At the SevenNet-0+D3(BJ) (machine-learned potential) level, CAuClSe [Cmcm] (-1.5% biaxial strain in the (010) plane, other dimensions held) (remark: doubtful: it relaxed to a cell whose proportions differ from the given one's by over 8%) shows a strain energy E_s of 0.985 meV/atom and a mean in-plane stress σ_∥ (positive = tensile) of -0.316 GPa.
According to HSE06 + SOC, the In0.0625Al0.25Ga0.6875N–In0.125Al0.75Ga0.125N heterointerface, pseudomorphic on AlN(0001) (remark: this method failed a lab check: barrier for holes) has a VBO (In0.0625Al0.25Ga0.6875N − In0.125Al0.75Ga0.125N) of 0.202 eV.
At the r2SCAN+U level, Sr3V2O6 [P-1, no. 2] shows a vibrational Helmholtz energy A_vib at 50 K of 56 meV/atom, a vibrational Helmholtz energy A_vib at 100 K of 54 meV/atom, a vibrational Helmholtz energy A_vib at 200 K of 44 meV/atom, a vibrational Helmholtz energy A_vib at 298 K of 25 meV/atom, a vibrational Helmholtz energy A_vib at 600 K of -71 meV/atom and a vibrational Helmholtz energy A_vib at 1000 K of -255 meV/atom.
At the PET-MAD-S 1.6+D3(BJ) (machine-learned potential) level, a nanosheet of SbSeCl [P3m1, no. 156] (1-layer) shows a cleaving energy of 0.29 J m-2.
According to r2SCAN+rVV10 with HSE06 band edges, the V_{Pt} defect in antifluorite K2PtCl6 has a no. of unpaired e⁻ (charge +2) of 0.00, a no. of unpaired e⁻ (charge +1) of 1, a no. of unpaired e⁻ (charge 0) of 0.00, a no. of unpaired e⁻ (charge -1) of 1 and a no. of unpaired e⁻ (charge -2) of 0.00.
According to DFT-r2SCAN, a Ca_{Ga}-Sn_{Ga} pair in GaN has a trap level E_t − E_v (+/0) of -0.09 eV.
According to r2SCAN+U, NiGeTeO6 [P-31c, no. 163] (at 300 kelvin) has a κ_L of 14 W/mK, a lattice thermal conductivity κ_l in the absence of isotopic disorder of 15 W/mK, a lattice thermal conductivity at a grain size of 100 nm of 8.3 W/mK, a phononic thermal diffusivity of 5.1 mm²/s, a C_V of 2.77 MJ/(m³ K) and an anharmonic linewidth/frequency (heat-capacity-weighted, %) of 1.0.
According to a hybrid's calculation of manganese's light (HSE06 ΔSCF on r2SCAN+U's structure, scaled to measurement), LiZnCl3 [R-3, no. 148] has a luminescence energy of divalent manganese of 1.97 eV.
According to DFT-r2SCAN, CaO2 [Immm, no. 71] (at 300 kelvin) has a phonon thermal conductivity along the a axis of 11 W/mK, a κ_L along b of 9.4 W/mK and a κ_L,c of 15 W/mK.
According to PET-MAD-S 1.6 (machine-learned potential), Li3TaO4 [C2/m, no. 12] (-2% (001) biaxial strain) has a strain energy E_s of 5.486 meV/atom and a mean in-plane stress σ_∥ (positive = tensile) of -4.926 GPa.
According to DFT-r2SCAN, K3TlSc2O6 [C2/m, no. 12] has a mean K Bader volume of 17.1 Å3, a mean Tl Bader volume of 16.3 Å3, a mean Sc Bader volume of 8.6 Å3 and a mean O Bader volume of 14.5 Å3.
At the Meep, on r2SCAN level, YSc4Se6 [Cmcm] shows an image contrast of the mask's dense lines of 96.6 % and a mask-induced best-focus difference between two pitches of 6.1 nm.
According to r2SCAN+rVV10, BaSrMgTe3 [Pnma] has an average on-site force constant of Ba of 58 N/m, an average on-site force constant of Sr of 49 N/m, an average on-site force constant of Mg of 79 N/m and an average on-site force constant of Te of 70 N/m.
At the r2SCAN+rVV10 level, a film of cubic TiN(100) on orthorhombic Cu3Al(001) shows an ideal work of separation (W_sep) of 1.66 J m-2, a shortest distance across the interface of 2.03 angstrom and an interfacial contact potential of -1.95 eV.
At the DFT-HSE06 level, Tl2FeSe2 [Ibam] (remark: not the ground state) shows a V/N of 29.1 A^3/atom.
At the DFT-r2SCAN level, Ti3Ga4 [I4/mmm, no. 139] shows a wavelength of the dip in reflectivity of 740 nm and a dip reflectance of 46 %.
At the r2SCAN+rVV10 level, Ba4Bi2O [I4mm, no. 107] shows an effective mass of electrons of 0.24 m₀.
At the DFT-r2SCAN level, Co2Fe3 [C2/m, no. 12] (+1.2% (001) biaxial strain) shows a lowest q = 0 optical phonon frequency ν_opt (minus sign if imaginary) of 165.7 1/cm.
At the r2SCAN+rVV10 level, K4Tc2OCl10 [I4/mmm, no. 139] shows an E_above_hull of 4 meV/atom, a cohesive energy of 3.72 eV per atom and a density of 2.83 g/cm3.
At the r2SCAN+U+rVV10 level, Tl3CoCl5 [I4/mcm, no. 140] shows an E_above_hull of 3 meV/atom, a density of 5.75 g/cm3 and a heat of formation with spin-orbit effects included of -1.072 eV per atom.
According to DFT-r2SCAN, La2CrN3 [Immm] has a ΔE_f of -1.26 eV per atom.
At the DFT-r2SCAN level, NiHf2S4 [Cm, no. 8] (at 300 kelvin) shows a phonon thermal conductivity along the a axis of 7.4 W/mK, a κ_L along b of 11 W/mK and a κ_L,c of 9.2 W/mK.
According to DFT-r2SCAN, CoPdGe4 [R-3m] has a magnitude of the Pd quadrupole coupling constant of 9.23 MHz and a highest NQR transition frequency for Pd of 2.77 MHz.
At the r2SCAN with HSE06 band edges level, the Al_{Zr} defect in ordered Zr0.75Ti0.25O2 [I-42m, no. 121] (Wyckoff 4d, x = 0, y = 0.5, z = 0.25) (remark: further charges may be stable) shows a trap level E_t − E_v (2+/−) of 0.98 eV and a trap depth E_c − E_t (2+/−) of 4.15 eV.